Y6ZnSb2 (P-62m) by r²SCAN+rVV10 => absolute value of eQV_zz/h at the antimony nucleus 8.47 MHz, highest nuclear quadrupole resonance frequency of antimony 2.54 MHz
NaAgMoO4 (Pnma) by r2SCAN => EFG Vzz (Na) 1.08 ×10²¹ V/m², Na-site field-gradient asymmetry parameter 0.58, absolute value of eQV_zz/h at the sodium nucleus 2.71 MHz, highest nuclear quadrupole resonance frequency of sodium 1.43 MHz, EFG Vzz (Ag) 10.0 ×10²¹ V/m², Ag-site field-gradient asymmetry parameter 0.59
Sn2CuIn2 (C2/m) by PBEsol => volumetric mass density 7.698 g/cm3, mean NN distance 2.825 Å, a 4.401 Å, length of lattice vector b 4.377 Å, unit cell dimension c 11.89 Å, interaxial angle β in the conventional cell 91.48 deg
hexagonal LiIO3, structure relaxed at the r²SCAN level by r²SCAN with spin-orbit coupling, by independent particles and with the shift to HSE06's gap, where absorption reaches 1 per μm => calculated Eg^opt 5.20 eV; vs lab value: band gap 4.43 eV (experimental indirect gap at room temperature)
FeAlTiO5 (Cmc2_1) by r²SCAN+U and HSE06 => static dielectric constant ε0 15.6
YTaPd2Sn2 (Pmn21) by r²SCAN+SOC => spin splitting ΔEVB 12 meV, valence-band spin-splitting coefficient α 0.13 eV Å, spin splitting of the conduction band 23 meV, k-linear conduction-band spin-splitting coefficient 0.40 eV Å
LiGaGeSe4 (I-4), wavelength: 2090 by crystal optics for second-harmonic generation (r²SCAN+rVV10's bands, shifted to HSE06's gap) => SHG walk-off angle (best PM direction, 2090 nm fundamental) 2.5 deg, birefringence (λ = 2090 nm) 0.113, shortest phase-matching SHG output wavelength 627 nm
KIF6 (R-3m) by HSE06 => calculated band gap Eg 5.06 eV
LaGaAs2 (Cmc2_1) by r2SCAN => K0 57 GPa
RaHfF6 (R-3m) by r2SCAN => energy above the ground-state hull 0.0 meV per atom, energy of cohesion 5.78 eV/atom, volumetric mass density 6.63 g/cm3, E_form (SOC) -4.137 eV/atom
Cs2Mn3Te4 (Ibam) by r²SCAN+rVV10 => hole effective mass along [001] 2.6 m_0, hole effective mass along the a axis 2.9 m_0, effective mass of holes in the b direction 3.2 m_0
Y2Ni2Ge3 (Cmcm) by r2SCAN => Bader partial charge averaged over Y sites 1.63 e, Bader partial charge averaged over Ni sites -0.35 e, Bader partial charge averaged over Ge sites -0.86 e
defect chalcopyrite HgAl2Se4 (I-4) by r2SCAN (remark: signs depend on the cell's orientation) => electronic contribution to the electro-optic coefficient r41 -3.12 pm/V, electronic contribution to the electro-optic coefficient r63 -2.90 pm/V, electronic contribution to the electro-optic coefficient r51 0.78 pm/V, electronic contribution to the electro-optic coefficient r13 0.72 pm/V
La2Pt6P (C2/m) by r2SCAN => ε′(633 nm) -1.2, optical dielectric constant (imaginary part, 633 nm) 21
alpha-Al2O3 (R-3c), F on O's site next to Zn on Al's site by HSE06 => metastable (-/2-) CTL above the VBM 6.56 eV, metastable (-/2-) CTL below the CBM 1.55 eV
Pd5SbSe (P4/mmm) by r2SCAN => elastic constant C11 176 GPa, elastic constant C12 110 GPa, elastic constant C13 125 GPa, elastic constant C33 166 GPa, elastic constant C44 43.5 GPa, elastic constant C66 11.8 GPa
Na2SrMgBi2 (Pmc21), at 300 K by r²SCAN+rVV10 => median mean free path (MFP) of heat-conducting phonons 17 nm, median speed of heat-carrying phonons 1.6 km/s, median lifetime of heat-carrying phonons 10 ps
CsK2TlCl4 (P2/m), ε_biax = +2.4% in the (001) plane by MACE-MPA-0 (machine-learned potential) => volume per atom 36.8 Å³/atom
YPd2Sn2 (P4/nmm) by HSE06 => D(E) averaged from about 0.2 eV below to about 0.2 eV above EF 0.400 states/eV per atom
Cd2Hg2ZnS5 (I-4m2), ε_biax = -1% in the (001) plane by HSE06 => relative change in the (001) interplanar spacing 1.349 %
Sr2GeO4 (Pna2_1) by r2SCAN => modulus of elasticity in shear 44.7 GPa, Young's modulus E 114 GPa, Poisson's ratio (μ) 0.28, volumetric mass density 4.96 g/cm3, bulk modulus −V(∂P/∂V) 84.4 GPa, universal anisotropy index A^U 0.14
InGaN2 (I-42d) by r2SCAN => heat capacity per unit mass at room temperature 0.352 J g⁻¹ K⁻¹
ScAg2Zn9 (R-3m) by r2SCAN => K0 96 GPa
NaCd2InTe4 (I-42m) by DD-r²SCANH with spin-orbit coupling => minimum direct energy gap less the fundamental gap with the dielectric-dependent hybrid DD-r²SCANH 0.00 eV